Simulation summary

Task: estimate the r2SCAN result for Y2Mn5Co12 (R3m).
Answer: bulk modulus B_0 125 GPa

Q: What does r²SCAN+rVV10 give for GaGe2Sb (I-42d)?
A: The bulk modulus B_0 is 60 GPa.

Q: What does r2SCAN give for YSc22MoSe24S24 (P1)?
A: The bulk modulus B_0 is 54 GPa.

Task: estimate the r²SCAN+rVV10 result for C6H5AsN2S2 (P-1).
Answer: bulk modulus B_0 12 GPa

Task: estimate the r²SCAN+rVV10 result for In9SnTe6 (I4/m).
Answer: bulk modulus B_0 28 GPa

Task: estimate the r2SCAN result for NbVZn4 (F-43m).
Answer: bulk modulus B_0 113 GPa

Task: estimate the r2SCAN result for HfZr2Pd (P4mm).
Answer: bulk modulus B_0 119 GPa

Task: estimate the r2SCAN result for ZnAu (P4/mmm) (same cell size and shape as TaAu).
Answer: bulk modulus B_0 73 GPa
Experimentally, ZnAu (Pm-3m) has a bulk modulus of 122 GPa (neutron scattering in a pressure cell).

Q: What does r²SCAN+rVV10 give for La3YP4 (P2/c)?
A: The bulk modulus B_0 is 81 GPa.

Task: estimate the r2SCAN result for tungsten diboride (WB2) (Pmmn).
Answer: bulk modulus B_0 322 GPa
In the lab, WB2 (P63/mmc) shows a bulk modulus of 349 GPa (powder, ultrasonic).

Task: estimate the PET-OMat-S (machine-learned potential) result for HfZr2TaN4 (P2/m).
Answer: bulk modulus B_0 263 GPa

Q: What does HSE06 give for orthorhombic gadolinium aluminate?
A: The bulk modulus B_0 is 202 GPa.
When GdAlO3 (Pnma) is measured, the bulk modulus is 203 GPa (perovskite, isotropic aggregate).

Q: What does r2SCAN give for potassium calcium carbonate fluoride (KCa(CO3)F) (P-6m2)?
A: The bulk modulus B_0 is 60 GPa.

Task: estimate the r²SCAN+rVV10 result for Zr3IBr7 (P3m1).
Answer: bulk modulus B_0 20 GPa

Task: estimate the r2SCAN result for Ag4ZnIn2 (C2/m).
Answer: bulk modulus B_0 78 GPa

Task: estimate the r2SCAN result for MgBeSn2P4 (I-4).
Answer: bulk modulus B_0 70 GPa

Q: What does r2SCAN give for CuV4Se8 (F-43m)?
A: The bulk modulus B_0 is 66 GPa.

Q: What does r2SCAN give for VMo (Pm-3m)?
A: The bulk modulus B_0 is 239 GPa.

Task: estimate the r²SCAN+D3(BJ) result for SeOF2 (P21/m).
Answer: bulk modulus B_0 15 GPa

Q: What does r2SCAN give for Ba2MgIn4Al3 (P-4m2)?
A: The bulk modulus B_0 is 45 GPa.

Task: estimate the r2SCAN result for CaPtSn (Pnma).
Answer: bulk modulus B_0 89 GPa

Q: What does RPBE give for CsCl-type iron monoaluminide?
A: The bulk modulus B_0 is 133 GPa.
Experimentally, FeAl (Pm-3m) has a bulk modulus of 152 GPa (B2).

Q: What does r²SCAN+rVV10 give for Nb2Te (P4/nmm)?
A: The bulk modulus B_0 is 73 GPa.

Task: estimate the r2SCAN result for Sc4Ni3Ir (Pmmm).
Answer: bulk modulus B_0 130 GPa

Task: estimate the r²SCAN+U result for KCoO2 (P4/nmm).
Answer: bulk modulus B_0 76 GPa

Q: What does r2SCAN give for MgCrN2 (P6_3/mmc)?
A: The bulk modulus B_0 is 211 GPa.

Q: What does SevenNet-l3i5 (machine-learned potential) give for K3H2F (Immm)?
A: The bulk modulus B_0 is 22 GPa.

Task: estimate the OFR2 result for Nb2CAs MAX phase (P6_3/mmc).
Answer: bulk modulus B_0 218 GPa
When it is measured, the bulk modulus is 224 GPa (MAX phase).

Task: estimate the r2SCAN result for ordered Mg0.5Hg0.5S (P-4m2).
Answer: bulk modulus B_0 59 GPa

Task: estimate the PET-MAD-S 1.6 (machine-learned potential) result for MoV2C2 (R-3m).
Answer: bulk modulus B_0 245 GPa

Task: estimate the r2SCAN result for Ni3CdN (Pm-3m).
Answer: bulk modulus B_0 203 GPa

Q: What does r2SCAN give for Sc3AsPO (P2_1/m)?
A: The bulk modulus B_0 is 85 GPa.